DFT results

Be1 P1 Rb1 [P4/nmm, #129]
functional: HSE
theoretical smallest direct gap: 1.81 eV

beta-CsCoO2
functional: r²SCAN+U
D_calc: 4.81 g/cm3
E_compound − E_competing phases: -34 meV atom⁻¹

thallium bismuth ditelluride [R-3m, #166]
functional: rev-vdW-DF2
D_calc: 7.89 g/cm3
E_compound − E_competing phases: -38 meV atom⁻¹
experimental value: density 8.15 g/cm³ (X-ray density)

Fe4 P12 Ti1 [Im-3, #204]
functional: r²SCAN
net spin moment: 0.01 μB/atom

platinum [Fm-3m, #225], at 10 GPa
functional: r²SCAN
volume per atom: 14.8 Å³ per atom
experimental value: Pt (Fm-3m) at ambient pressure: volume 15.09 Å³/atom (diffraction)

AlB2-type titanium diboride [P6/mmm, #191]
functional: RPBE
near-Fermi-level density of states (DOS, window half-width ≈ 0.2 eV): 0.126 states/eV per atom

cristobalite-type boron orthophosphate [I-4, #82], +0.5% biaxial strain in the (110) plane
functional: GGA-PBEsol
v_L (polycrystal): 7.042 km/s
polycrystalline shear wave velocity: 4.681 km/s
Θ_D (elastic): 690.7 K

Fe4 Li11 N8 [C2, #5]
functional: r²SCAN
remark: the magnetic order is undecided
maximum local magnetic moment: 2.92 Bohr magnetons
net magnetization: 0.00 T
modulus of the electron spin polarization P(E_F): 0.0 %

Sr2GdAlO5 [Fmmm]
functional: r²SCAN
ΔE_f: -3.30 eV/atom

Co1 F4 K1 [Cmcm, #63]
functional: HSE
theoretical smallest direct gap: 4.35 eV
D_calc: 3.18 g/cm3
E_compound − E_competing phases: -41 meV atom⁻¹

W3NiB3 [Cmcm]
functional: r²SCAN
spin polarization of the current (negative for minority spin): 0.0 %
minimum plasma frequency over all directions: 3.86 eV
largest principal value of the plasma frequency tensor: 4.39 eV
ρ_0λ: 14.9 10⁻¹⁶ Ω m²
minimum ρλ over the transport axes: 13.4 10⁻¹⁶ Ω m²
ρ × λ (worst-case axis): 16.1 10⁻¹⁶ Ω m²

Cu1 In1 Mo2 O8 [C2/m, #12]
functional: r²SCAN
D_calc: 4.35 g/cm3
E_compound − E_competing phases: 36 meV atom⁻¹
atomisation energy per atom: 5.18 eV/atom